When Ca1 La1 Ni1 Si1 in #160 is calculated with r2SCAN+rVV10, the volume is 26.8 Å³ per atom.
We ran r2SCAN meta-GGA on Li1 Ni1 in #166 and found that its volume is 12.5 Å³ per atom.
When Hf1 Hg1 Se2 in #166 is calculated with vdW-DF3-opt1, the volume is 28.8 Å³ per atom.
When Al2 B1 N3 in #36 is calculated with DFT (PBEsol), the volume is 8.7 Å³ per atom.
When magnesium sulfide in #160 is calculated with HISS, the volume is 22.5 Å³ per atom. As measured, MgS (Fm-3m) has a volume of 17.61 Å³/atom (diffraction).
We ran r2SCAN+rVV10 on antimony sulfochloride in #62 and found that its volume is 25.3 Å³ per atom.
When Y2IrPdAl4 in Amm2 is calculated with r2SCAN meta-GGA, the volume is 19.1 Å³ per atom.
When Rb3ScNp2O9 in P-3m1 is calculated with r2SCAN meta-GGA, the volume is 15.0 Å³ per atom.
We ran HSE06+D3 on Ag1 Bi7 Cl8 O8 in #99 and found that its volume is 17.9 Å³ per atom.
We ran r2SCAN+U on O4 Pt1 V1 in #109 and found that its volume is 10.4 Å³ per atom.
When La3 Tl1 in #221 is calculated with r2SCAN+rVV10, the volume is 31.9 Å³ per atom. Experiment gives La3 Tl1 (Pm-3m) a volume of 32.39 Å³/atom (diffraction).
When Cd1 Cs1 F6 Ni1 Rb1 in #216 (spins alternating (001) planes) is calculated with DFT (PBEsol), the volume is 15.4 Å³ per atom.